Calculated properties

Br3Cs4I [Im-3m, no. 229] / PET-OMAD-S (machine-learned potential) / G_H 8.41 GPa / Hill Young's modulus E_H 21.09 GPa / highest zone-center phonon frequency of the computed cell 83.65 cm⁻¹ / mixing enthalpy with respect to Pm-3m CsBr and Pm-3m CsI 12.15 meV per atom / ν_H 0.255 / longitudinal wave speed c_L in a polycrystal 2.346 km s⁻¹
Rb [Fm-3m] / PET-OMat-S (machine-learned potential) / energy relative to bcc -2.71 meV per atom
Br3ClK4 [Pm-3m, no. 221] / r2SCAN+D3(BJ) / hole effective mass (harmonic mean over directions) 1.420 m_e
ReRu9V2 [R3m, no. 160] / r²SCAN / mass density 12.22 g/cm³ / cohesion energy 6.23 eV atom⁻¹ / density of states at the Fermi level 0.98 per eV per atom
CaCdO2 [P4/mmm] / r²SCAN / calculated energy band gap 1.0 eV [experimental value: Cd0.5Ca0.5O (alloy, Fm-3m): optical gap = 2.83 eV]
PdSb2 [Pa-3, no. 205] / r²SCAN / formation energy per atom -0.3 eV atom⁻¹
Lu2Si2O7 [C2/m] / GGA-PBEsol / mass density 6.26 g/cm³ [experimental value: density = 6.23 g/cm³ (thortveitite type, monoclinic)]
HgTe3Zn2 [I-4m2, no. 119] / PET-OMat-S (machine-learned potential) / lowest optical-branch frequency at the BZ center (negative for an imaginary mode) 30.22 cm⁻¹ / lattice thermal conductivity at 300 K, averaged over x, y and z 1.924 W m⁻¹ K⁻¹ / 300 K lattice thermal conductivity (LTC) transverse to the c axis 2.238 W m⁻¹ K⁻¹ / orientation-averaged phonon thermal conductivity at 300 K for isotopically pure material 1.948 W m⁻¹ K⁻¹
CaCuSr [Pnma, no. 62] / GGA-PBE / mass density 3.28 g/cm³ / energy above the lowest-energy combination of other phases 57 meV per atom / cohesion energy 2.39 eV atom⁻¹ / density of states at the Fermi level 0.75 per eV per atom
ZnBeSe2 [I-42d] / HSE / calculated energy band gap 3.6 eV
H2Si2Te [P2_1/m, no. 11] / r2SCAN+rVV10 / mass density 2.97 g/cm³ / energy above the lowest-energy combination of other phases 36 meV per atom / cohesion energy 3.35 eV atom⁻¹
sphalerite-type CdTe, +1.5% uniaxial strain along [001] / GGA-PBE / hole effective mass (harmonic mean over directions) 0.131 m_e / strain energy 0.577 meV per atom / tension-positive uniaxial stress 0.356 GPa [experimental value: unstrained CdTe (F-43m): hole mass = 0.72 mₑ (of the heavy hole)]
GeMn2O5 [Cc, no. 9] / r2SCAN+U+rVV10 / maximum local magnetic moment 3.37 Bohr magnetons / magnetisation μ_0M 1.16 T / ferromagnetic stabilization energy relative to the lowest competing magnetic order 2 meV per magnetic atom
Al2Mo [P6/mmm, no. 191] / GGA-PBE / DOS within ~0.2 eV of E_F 0.558 states/eV per atom / ⟨v_F⟩ 3.892 10⁵ m/s
TiTaP [P-62m] / r²SCAN / mass density 9.42 g/cm³ / energy above the lowest-energy combination of other phases 131 meV per atom / cohesion energy 6.22 eV atom⁻¹ / density of states at the Fermi level 0.98 per eV per atom
PbSeSnTe [R3m, no. 160] / GGA-PBEsol / bulk modulus B 50 GPa
BiDyLiPd [F-43m, no. 216] / a learned potential, Reuss's bound at 300 K, on a structure that the potential relaxed and DFT didn't / MLIP-predicted bulk modulus (Reuss average) at 300 K 65.2 GPa
Na3Cd2Cl7 [R-3m] / vdW-DF3-opt2 / formation energy per atom -1.5 eV atom⁻¹
BaBiNa [P-62m, no. 189] / r2SCAN+rVV10 / formation energy per atom -1.0 eV atom⁻¹
Li2O2V [P-3m1, no. 164] / r2SCAN linear response / Weiss temperature from linear-response exchange parameters -1213 K
NaTe [P4_2/mcm, no. 132] / r²SCAN / magnetic moment per atom 0.0 Bohr magnetons per atom
2H-CuAlO2 [P63/mmc] / GGA-PBE / magnetic moment per atom 0.0 Bohr magnetons per atom
B4EuNb [P6/mmm, no. 191] / r²SCAN / formation energy per atom -0.6 eV atom⁻¹
BiCs2O6Re [Cm, no. 8] / r²SCAN / mass density 5.34 g/cm³ / energy above the lowest-energy combination of other phases 166 meV per atom / cohesion energy 4.49 eV atom⁻¹
zinc blende AlP, -1.6% biaxial strain in the (110) plane / GFN1-xTB (tight binding) (remark: without LO-TO splitting) / highest-frequency Γ mode without LO–TO splitting 390 cm⁻¹ [experimental value: unstrained AlP (zincblende, F-43m): zone-centre TO phonon = 439.4 cm⁻¹ (single crystal)]
Al2As4Ca3 [C2/c, no. 15] / r2SCAN+rVV10 / magnetic moment per atom 0.0 Bohr magnetons per atom
CsPdTe2 [Cmce], temperature: 300 / r2SCAN+rVV10 / max. principal κ_L (300 K, BTE, r2SCAN) 0.42 W m⁻¹ K⁻¹ / directionally averaged lattice thermal conductivity κ_l at 300 K for a monoisotopic composition (Peierls–Boltzmann equation, r2SCAN) 0.35 W m⁻¹ K⁻¹ / four-phonon (4ph) share of scattering among the phonons responsible for heat transport at 300 K from the Peierls–Boltzmann equation in r2SCAN 13 % / Λ_50 at 300 K (phonon BTE, r2SCAN) 10.3 nm / lattice thermal conductivity along the a axis at 300 K from the Boltzmann transport equation with r2SCAN 0.23 W m⁻¹ K⁻¹ / lattice thermal conductivity along the b axis at 300 K (BTE, r2SCAN) 0.40 W m⁻¹ K⁻¹
Zr2CS2 [P-3m1] / r²SCAN / magnetic moment per atom 0.0 Bohr magnetons per atom
Th2Co2Bi [Pmmn] / r2SCAN+rVV10 / mass density 11.45 g/cm³ / energy above the lowest-energy combination of other phases 173 meV per atom / cohesion energy 5.28 eV atom⁻¹ / density of states at the Fermi level 0.65 per eV per atom
AlF5Sn [Immm, no. 71] / r²SCAN / V/N 15 Å³ per atom
AsNaSn [P6_3mc, no. 186] / r²SCAN / V/N 27 Å³ per atom
KMnS2 [I-42d] / GGA-PBE / calculated energy band gap 0.0 eV